Q: What does r²SCAN give for orthorhombic ScFeGe₂ (No. 55)?
A: The volume is 15.7 Å³ per atom.

Task: estimate the WC result for rhombohedral La₄Co₂Cu (No. 166).
Answer: volume 23.6 Å³ per atom

Experiment gives unstrained C8H16N2O8S2 (P-1) a volume of 9.32 Å³/atom (295 K, diffraction).
Task: estimate the rVV10 result for triclinic C₈H₁₆N₂O₈S₂ (No. 2) (-1.5% uniaxial strain along [001]) (remark: doubtful: the cell isn't fully relaxed).
Answer: volume 9.0 Å³ per atom

Q: What does r²SCAN give for La3Pd4Ga2 (C2/m)?
A: The volume is 22.2 Å³ per atom.

Q: What does r²SCAN give for triclinic Ni₈Pt₆Al (No. 2)?
A: The volume is 12.8 Å³ per atom.

Task: estimate the PBEsol result for rhombohedral Na₃InCl₆ (No. 148).
Answer: volume 25.2 Å³ per atom

Q: What does r²SCAN give for monoclinic Sr₆Ag₃Au (No. 11)?
A: The volume is 36.7 Å³ per atom.

Q: What does r²SCAN give for orthorhombic ordered Ga₀.₆Al₀.₄N (No. 44)?
A: The volume is 11.0 Å³ per atom.

Q: What does PBEsol give for trigonal InGa₅As₆ (No. 156)?
A: The volume is 23.6 Å³ per atom.

Q: What does r²SCAN give for triclinic LaAg(SO₄)₂ (No. 2)?
A: The volume is 12.8 Å³ per atom.

When RbTaO3 (C2/m) is measured, the volume is 16.53 Å³/atom (diffraction).
Q: What does r²SCAN give for monoclinic RbTaO₃ (No. 12)?
A: The volume is 16.7 Å³ per atom.

Task: estimate the PBEsol result for hexagonal LaGe₄C₄ (No. 187).
Answer: volume 19.4 Å³ per atom

Q: What does PBEsol give for hexagonal KTa₂W₂N₅ (No. 187)?
A: The volume is 11.1 Å³ per atom.

Task: estimate the r2SCANh result for Ba24FeSn7O40 (C2).
Answer: volume 18.9 Å³ per atom

Q: What does PBEsol give for RbKBa2Sb2 (P-6m2)?
A: The volume is 38.0 Å³ per atom.

Q: What does r2SCAN+D3(BJ) give for RbCl2 (I4/mmm) (-1.5% biaxial strain in the (110) plane)?
A: The volume is 32.7 Å³ per atom.

Task: estimate the WC result for rhombohedral RbIBr₂ (No. 166).
Answer: volume 36.3 Å³ per atom

Q: What does r2SCAN+rVV10 give for orthorhombic ordered CsAuSe₀.₅S₀.₅ (No. 38)?
A: The volume is 33.6 Å³ per atom.

Q: What does SevenNet-0 (machine-learned potential) give for Sn5S2Se2Te (R3m) (at 0.5 GPa)?
A: The volume is 27.8 Å³ per atom.

Task: estimate the r2SCAN+rVV10 result for Li2InSb (Fm-3m).
Answer: volume 20.7 Å³ per atom

Q: What does SCAN+rVV10 give for trigonal Rb₃ClBr₂ (No. 164)?
A: The volume is 38.3 Å³ per atom.

Task: estimate the r²SCAN result for Nb3C2O2 (P-3m1).
Answer: volume 11.8 Å³ per atom

Task: estimate the PET-OMat (a learned potential that was trained on PBE), at its own relaxed structure and not DFT's result for tetragonal YAu₂ (No. 139).
Answer: volume 21.2 Å³ per atom

Q: What does LDA give for InGa2AsSb2 (Cm)?
A: The volume is 27.7 Å³ per atom.

Task: estimate the PBEsol result for tetragonal HfFeIr₂Co₂AlGa (No. 115) (1 + 1 superlattice).
Answer: volume 13.5 Å³ per atom

Task: estimate the PET-MAD-S 1.6 (machine-learned potential) result for hexagonal W₄Cu₃ (No. 191).
Answer: volume 13.9 Å³ per atom

Q: What does r²SCAN give for Sc2Fe5GeB2 (P4/mbm)?
A: The volume is 11.8 Å³ per atom.

Task: estimate the r²SCAN result for La2Y2Mg2AlGa (P4mm) (1 + 1 superlattice).
Answer: volume 27.2 Å³ per atom

Task: estimate the r²SCAN result for trigonal ordered Zn₀.₅Hg₀.₅Se (No. 156).
Answer: volume 26.0 Å³ per atom

Q: What does r²SCAN give for Pd3Pt3Ge8 (Pm) (Pm order with 75% unlike pairs)?
A: The volume is 17.5 Å³ per atom.

Q: What does PET-OMAD-S (machine-learned potential) give for Ba3SSe2 (Immm)?
A: The volume is 34.2 Å³ per atom.

Task: estimate the r²SCAN result for orthorhombic SmNiSi₃ (No. 65).
Answer: volume 16.7 Å³ per atom